Calculated properties

r²SCAN gives CaB<sub>4</sub>O<sub>7</sub> in Pmn2<sub>1</sub>, no. 31 a maximum longitudinal piezoelectric modulus e of 1.11 C m⁻², a maximum longitudinal piezoelectric strain constant of 3.8 pC/N, a highest shear-mode piezoelectric charge coefficient of 6.0 pC/N, an unsigned hydrostatic piezo coefficient d<sub>h</sub> of 6.0 pC/N, a longitudinal g<sub>max</sub> of 40.3 mV m/N and a maximum thickness-mode electromechanical coupling coefficient k_t² of 4.3 %.

HSEsol predicts that neutral palladium on the gold site (Pd<sub>Au</sub>) in Sc<sub>4</sub>RhPd<sub>2</sub>Au in R-3m, no. 166 (32-atom supercell) has a density of states N(E) averaged over approximately E<sub>F</sub> ± 0.4 eV of 0.483 states/eV per atom.

HISS gives a freestanding sheet of Ga<sub>2</sub>Se<sub>3</sub> in C2/m, no. 12 (thickness 1 layer) a surface ionisation energy of 5.95 eV.

r2SCAN+rVV10 with HSE06 band edges gives Co(0001) (P6<sub>3</sub>/mmc) on a MgBr<sub>2</sub>(0001) (P-3m1) substrate (remark: this method failed a lab check: a barrier's change between two metals on one substrate) an n-type barrier height of 1.21 eV and a p-type barrier height of 4.24 eV.

PBEsol gives BeMgGeTe<sub>4</sub> in I-4, no. 82 a lowest q = 0 optical phonon frequency ν<sub>opt</sub> (minus sign if imaginary) of 52.42 cm^-1.

r²SCAN predicts that Cd<sub>4</sub>Ag<sub>5</sub> in I4/mmm, no. 139 has a mean atomic volume of 18.7 Å³ per atom.

r2SCAN+rVV10 predicts that BaGdCuSe<sub>3</sub> in Cmcm, no. 63 has a K/G of 1.90, a compressional wave velocity of 3.72 km s⁻¹, a transverse sound velocity of 2.07 km s⁻¹, a mean acoustic wave velocity of 2.31 km s⁻¹, a T<sub>Debye</sub> of 232 K and a theoretical minimum κ<sub>L</sub> of 0.50 W/(m·K).

PET-MAD-S 1.6 (machine-learned potential) predicts that WMo<sub>2</sub> in P-1, no. 2 ((010) plane strained biaxially by -3%) has a strain-induced change in total energy of 34.01 meV per atom and a mean biaxial stress (tension positive) of -11.52 GPa.

GLLB-SC gives B<sub>2</sub>SbAs in Cm, no. 8 (under uniaxial strain of +1% in the [100] direction) an electron effective mass m* of 0.28 m_0.

r²SCAN gives Ba2Bi2OSe4 in P21/m a mean atomic volume of 30.8 Å³ per atom.

PBE0 gives HfVF6 in Fm-3m a max. atomic moment of 2.29 Bohr magnetons, a μ<sub>0M</sub> of 0.00 T and an energy change from FM to the most stable non-FM ordering of -1 meV per magnetic atom.

r²SCAN gives SrMgCu in Immm, no. 71 a mean atomic volume of 26.7 Å³ per atom.

r2SCANh predicts that rhombohedral LuSb₃O₆ in #148 has a formation energy from the elements of -1.93 eV per atom.

PBEsol gives 36H-SiC (under uniaxial strain of +1.5% in the [0001] direction) a mean atomic volume of 10.5 Å³ per atom. In the lab, unstrained SiC (P3m1) shows a volume of 10.33 Å³/atom (diffraction).

r2SCAN+rVV10 gives HgNbHS<sub>2</sub> in P-6m2, no. 187 a modulus of rigidity (G) of 24 GPa and an elastic modulus (E) of 61 GPa.

r²SCAN gives MnFeCo<sub>2</sub> in P4/mmm, no. 123 a μ<sub>0M</sub> of 2.33 T and a Fermi-level spin polarization of -20 %.

PET-OMat-S (machine-learned potential) predicts that LaCuZn<sub>2</sub>Al in Imm2, no. 44 has a lowest q = 0 optical phonon frequency ν<sub>opt</sub> (minus sign if imaginary) of 87.70 cm^-1.

r²SCAN predicts that ScAl<sub>2</sub>B<sub>28</sub> in P1, no. 1 has an elastic tensor component C<sub>45</sub> of 9.1 GPa, an elastic tensor component C<sub>46</sub> of -0.1 GPa and an elastic tensor component C<sub>56</sub> of 20.4 GPa.

HSE06 gives a (100) slab of ZrVF<sub>6</sub> in Fm-3m, no. 225 (top layer half a layer of F, then ZrVF<sub>4</sub>, 2 F and ZrVF<sub>4</sub>, from the bulk band edges) a surface ionisation energy of 5.87 eV.

HSE06 gives Sr<sub>2</sub>CaS<sub>3</sub> in P-3m1, no. 164 a high-frequency dielectric constant ε<sub>∞</sub> of 4.31, an optical index n of 2.08, a birefringence of 0.002, an electronic zero-frequency reflectivity R(0) of 0.122 and an electronic contribution to the polarizability of 19.3 Å³ per formula unit.

r2SCAN+rVV10 predicts that R-3m LiPb(10-11) on Pnma YCuS2(100) has a shortest interatomic distance across the interface of 2.28 angstrom and an interfacial dipole energy of -0.98 eV.

r2SCAN+rVV10 predicts that Li<sub>2</sub>TlAg<sub>3</sub>Br<sub>6</sub> in C2/m, no. 12 has an effective hole mass along the crystallographic c axis of 0.36 m_0, a hole mass along the b-axis of 0.54 m_0 and an effective hole mass m<sub>h</sub> along the reciprocal axis a* of 31 m_0.

r2SCAN+D3(BJ) gives C<sub>10</sub>H<sub>7</sub>F<sub>2</sub>N<sub>3</sub>O in P-1, no. 2 a mean atomic volume of 9.9 Å³ per atom. In the lab, it shows a volume of 10.66 Å³/atom (294 K, diffraction).

HSE06 gives Ba<sub>4</sub>Ca<sub>2</sub>NdAgHf<sub>8</sub>O<sub>24</sub> in Pm, no. 6 (remark: 4f levels left out) a calculated VBM–CBM gap of 5.34 eV.

r²SCAN gives Rh<sub>2</sub>NiAl<sub>4</sub> in R-3m, no. 166 ((0001) plane strained biaxially by -3%) a lattice constant a of 4.017 angstrom, a c of 20.56 angstrom, a crystal density of 6.455 g/cm^3, a nearest-neighbor distance averaged over all atoms of 2.466 angstrom, a minimum distance from Al to its nearest neighbors of 2.415 angstrom and a longest Al–X distance (X = first-shell neighbor) of 2.993 angstrom.

HSE06 predicts that K<sub>2</sub>Co(CO<sub>3</sub>)<sub>2</sub>·4H<sub>2</sub>O in P2<sub>1</sub>/c, no. 14 has a high-frequency dielectric constant ε<sub>∞</sub> of 2.34, an optical index n of 1.53, a birefringence of 0.069, an electronic zero-frequency reflectivity R(0) of 0.044 and an electronic contribution to the polarizability of 16.8 Å³ per formula unit.

r²SCAN gives Ca<sub>5</sub>Ge<sub>2</sub>P in I4/mcm, no. 140 a K/G of 1.36, a compressional wave velocity of 5.43 km s⁻¹, a transverse sound velocity of 3.31 km s⁻¹, a mean acoustic wave velocity of 3.66 km s⁻¹, a T<sub>Debye</sub> of 367 K and a theoretical minimum κ<sub>L</sub> of 0.76 W/(m·K).

r²SCAN predicts that Na<sub>3</sub>Sc<sub>2</sub>V<sub>3</sub>O<sub>12</sub> garnet has a formation energy from the elements of -2.90 eV per atom.

r2SCAN+rVV10 predicts that amorphous ZrMgLaO<sub>x</sub> (Zr:Mg:La = 57:29:14) (remark: a learned potential made the glass) has an optical relative permittivity ε<sub>opt</sub> of 4.18 and a static relative permittivity of 21.5.

r2SCAN+rVV10 gives Ba6AgN2 in C2/m a ρλ along the worst axis of 133 ×10⁻¹⁶ Ω m² and a charge-current spin polarization P<sub>j</sub> of -11 %.

vdW-DF2 gives C16 Zr<sub>2</sub>Ni in I4/mcm, no. 140 a spin magnetic moment of Ni of 0.00 Bohr magnetons.

GW (G₀W₀@r2SCAN) predicts that ordered Hf<sub>0.5</sub>Ti<sub>0.5</sub>O<sub>2</sub> in P-1, no. 2 has a calculated minimum vertical gap between the valence and conduction bands of 5.32 eV, a spectral weight of the quasiparticle peak at the VBM of 0.76, a spectral weight of the quasiparticle peak at the CBM of 0.75, a calculated band-gap energy (incl. SOC) of 5.19 eV and a calculated direct gap E<sub>g</sub>,dir with spin-orbit coupling included of 5.32 eV. In the lab, Hf0.5Ti0.5O2 (orthorhombic, Pbcn) shows an optical gap of 3.42 eV (film, annealed, indirect allowed transition, XPS Hf:Ti 0.38:0.62, optical absorption).